Calculated properties

Formula; Symmetry; Case; Functional; Remark; Result; experiment
Zr5SbAs2; I4/mcm, #140; -; DFT-r2SCAN; -; "ε′(633 nm) -1.2; imaginary part of the dielectric function at 633 nm 18"; -
C14H10CuN4O6S2; P-1, #2; -; r2SCAN+rVV10; -; magnetization M 0.00 Bohr magnetons per atom; -
FeRh5Cu2; I4/mmm, #139; -; DFT-r2SCAN; -; calculated energy gap 0.00 eV; -
SrC6; Pm-3m, #221; -; MS2; -; average volume per atom 10.6 Å3/atom; -
Cu2HfSe3; C2/m, #12; Fe replacing Hf; r2SCAN with HSE06 band edges; further charges may be stable; "(0/1−) acceptor level above the valence band 0.06 eV; (0/1−) acceptor level below the conduction band 1.21 eV"; -
Cu3SbTe3S; Cm, #8; -; PET-OMat-S (machine-learned potential); -; mixing enthalpy with respect to I-42m Cu3SbS4 and I-42m Cu3SbTe4 10.44 meV atom⁻¹; -
amorphous B-N (46 at.% N, balance B, mass density 2.151 g cm⁻³); -; -; r2SCAN+rVV10; "a learned potential made the glass; this method failed its lab check; its conductivities tend to be low"; κAF at 600 K 2.18 W/mK; -
NiC4O4·4H2O; C2/c, #15; -; r2SCAN+U+rVV10; -; "first-neighbor distance r(H–O) 0.97 Å; first-neighbor distance r(C–O) 1.25 Å; first-neighbor distance r(Ni–O) 2.03 Å"; -
AuMgCuZn; F-43m, #216; -; DFT-PBEsol; without LO-TO splitting; maximum zone-center phonon frequency (no LO-TO splitting) 262 1/cm; -
Cs3KRu2O8; P-3m1, #164; -; DFT-r2SCAN; -; "distance to the convex hull 1 meV atom⁻¹; E_coh 4.23 eV/atom; density 4.26 g/cm³"; -
cubic TiW(111) [bcc (111)]/tetragonal MgSiAs2(100) interface; -; -; r2SCAN+rVV10; this method failed a lab check: work of separation; W_sep 3.45 J m⁻²; -
Ba2Ag3InAl4; P-4m2, #115; -; DFT-r2SCAN; -; "elastic constant C11 98.7 GPa; elastic constant C12 21.1 GPa; elastic constant C13 44.5 GPa; elastic constant C33 75.9 GPa; elastic constant C44 35.9 GPa; elastic constant C66 18.1 GPa"; -
La2Au6Al; P-3m1, #164; -; OFR2; -; DOS within ~0.2 eV of EF 0.431 states/eV per atom; -
β-Si3N4; P63/m; holes; PBEsol on HSE06 bands; The power factor isn't converged with the carriers' mesh of wavevectors; high-energy cut-off of the phonon spectrum 143 meV; -
Ta2NbMn3; P4/mmm, #123; -; DFT-r2SCAN; -; "Ta-site Vzz 0.26 ×10²¹ V/m²; EFG asymmetry parameter η at the Ta site 0.00; absolute value of eQV_zz/h at the tantalum nucleus 20.0 MHz; Ta NQR frequency ν_NQR (highest line) 4.30 MHz; Nb-site Vzz -0.25 ×10²¹ V/m²; EFG asymmetry parameter η at the Nb site 0.00"; -
La4Y26HgN30; P4/mmm, #123; -; DFT-r2SCAN; -; E_form -1.84 eV/atom; -
Ba4As2I; R-3m, #166; -; r2SCAN+rVV10; -; "sliding energy barrier 2.18 meV/Å^2; sliding energy barrier (higher value if there are two interlayer gaps) 2.18 meV/Å^2"; -
Fr2NaTmCl6; Fm-3m, #225; -; r2SCAN+rVV10; -; conduction-band effective mass 1.60 m₀; -
Mn3OF5; C2/m, #12; -; r2SCAN+U; -; magnetization 0.43 T; -
KAg3O2; Ibam, #72; -; DFT-r2SCAN; -; "mean K Bader volume 17.1 Å³; mean Ag Bader volume 21.9 Å³; mean O Bader volume 12.9 Å³"; -
Rb3(B12H12)At; R-3m, #166; -; DFT-r2SCAN; -; "average Rb Bader charge 0.87 e; average B Bader charge 0.50 e; average H Bader charge -0.66 e; average At Bader charge -0.75 e"; -
BiCuW2O8; P-1, #2; F replacing O, most favourable growth environment for this defect, position 2i, (x, y, z) = (0.5, 0.73, 0.92); r2SCAN with HSE06 band edges; further charges may be stable; "formation energy (charge +1, Fermi level at VBM) -0.10 eV; formation energy (charge 0, Fermi level at VBM) 1.44 eV"; -
AlTa2O6 (001); P42/mnm, #136; TaO2-terminated, with AlO2 beneath, from the bulk band edges; DFT-HSE06; -; CBM depth below vacuum 4.10 eV; -
CaLa7Sc8O24; Pm, #6; -; DFT-r2SCAN; -; "elastic constant C11 272 GPa; elastic constant C12 110 GPa; elastic constant C13 115 GPa; elastic constant C22 259 GPa; elastic constant C23 111 GPa; elastic constant C33 264 GPa"; -
LiGdAu2; P63/mmc, #194; -; DFT-r2SCAN; -; "first-neighbor distance r(Li–Au) 2.72 Å; first-neighbor distance r(Gd–Au) 3.04 Å"; -
Li7AsO2; Fd-3m; -; DFT-HSE06; -; calculated energy gap 3.13 eV; -
KBCF6; P21/c, #14; -; DFT-r2SCAN; -; average volume per atom 13.2 Å3/atom; volume 13.65 Å³/atom (diffraction)
Li2PbMnBr6; R3; -; r2SCAN+U+rVV10; -; "mh* (ab plane) 1.6 m₀; effective hole mass along the crystallographic c axis 4.3 m₀"; -
EuCr2As2 (101); I4/mmm, #139; As-terminated, with Cr beneath; DFT-r2SCAN; -; surface energy per unit area 1.03 J m⁻²; -
V2OF5; P1, #1; -; DFT-HSE06; -; calculated energy gap 2.83 eV; -
RuPtNi2Ge2; P4mm, #99; -; DFT-PBEsol; -; frequency of the lowest Γ-point optical mode (negative values denote imaginary frequencies) 86.35 1/cm; -
ZnBe2Te3; Imm2, #44; temperature: 300; DFT-r2SCAN; -; phonon thermal conductivity along the c axis at 300 K from r2SCAN Boltzmann transport calculations 19.02 W/mK; -